DFT results

gallium aluminum arsenide (Ga₂AlAs₃) (P3m1, trigonal) was studied in HSE06, where its unit-cell edge length a equals 4.008 Å, its c equals 19.79 Å, its density equals 4.717 g/cc, its avg. NN distance rNN equals 2.458 Å, its shortest Al nearest-neighbour distance equals 2.455 Å and its longest Al bond length in the first coordination shell equals 2.472 Å.
the Ca-Mg-Pd compound CaMg₃Pd (Pnma, orthorhombic) was studied in r²SCAN, where its plasma energy ħω_p equals 4.50 eV, its RMS Fermi velocity equals 6.24 ×10⁵ m/s, its ρ0λ product equals 16.3 ×10⁻¹⁶ Ω m², its minimum plasma frequency equals 3.99 eV, its Drude plasma energy (maximum over directions) equals 4.81 eV and its ρλ product along the best axis equals 14.3 ×10⁻¹⁶ Ω m².
Within PET-OMAD-S (machine-learned potential), magnesium aluminum oxide (MgAl₁₀O₁₆) (R3m, rhombohedral) (+1.6% strain applied along the [11̄00] axis) is found to have a strain energy Es of 2.201 meV/atom and a σ (uniaxial, tension positive) of 4.742 GPa.
Experimentally, CoS (P63/mmc) has a volume of 12.66 Å³/atom (diffraction). cobalt sulfide (CoS) (F4̄3m, cubic) was studied in r²SCAN, where its mean atomic volume equals 18 Å3/atom.
The (001) surface of SmZn2Al2 (I4/mmm) (ending in half a plane of Sm over Zn) was studied in r²SCAN, where its outward relaxation of surface Sm atoms relative to the slab center equals -0.33 Å.
PdPtS2 (Pmmm) was studied in r²SCAN + spin-orbit coupling (remark: The undoped crystal's own electrons and holes change the coefficient by 10 μV/K or more up to 10¹⁹ per cm³ at 300 K, up to 10²⁰ at 600 K and up to 10²⁰ at 900 K, and the second set's often at heavier doping and lower temperature too. Those values hang on the gap, and on giving electrons and holes the same relaxation time. r2SCAN usually makes a gap too narrow. HSE06 gives these bands a gap of 0.96 eV), where its Seebeck coefficient S of the undoped material at room temperature equals 62 uV/K, its Seebeck coefficient S of the undoped material at 600 K equals 29 uV/K and its Seebeck coefficient S of the undoped material at 900 K equals 3 uV/K.
H3OCl (R3m) was studied in rVV10, where its maximum phonon frequency at Γ (simulation cell) equals 2914 cm^-1.
As measured, Sc5Ga3 (P63/mcm) has a formation enthalpy of -475 kJ/mol (by high-temperature direct synthesis calorimetry). Within PBE, the Sc-Ga compound Sc₅Ga₃ (P6₃/mcm, hexagonal) is found to have an E_form of -0.5 eV atom⁻¹.
Within r²SCAN+rVV10, Ru2InSb5 (P21/c) is found to have a density of 8.26 g/cc, an E_hull (compound itself excluded from the hull) of 58 meV/atom, an E_coh of 3.97 eV atom⁻¹ and a density of states at the Fermi energy of 0.19 per eV per atom.
C₈H₁₂BrN₃O₃S (P2₁, monoclinic) was studied in r²SCAN+rVV10, where its E_form equals -0.3 eV atom⁻¹.
Ti6GeBi2 (P-62m) was studied in r²SCAN, where its mean atomic volume equals 19 Å3/atom.
the Co-Zn compound CoZn (P4/mmm, tetragonal) (double counting: fixed, kelvin: 600) was studied in r²SCAN+DMFT at 600 K with a fixed double counting, where its magnetic-ion share of the DMFT DOS at the gap edge where that share is smaller (0 if gapless or if a wide band sets the gap) equals 0.00 %.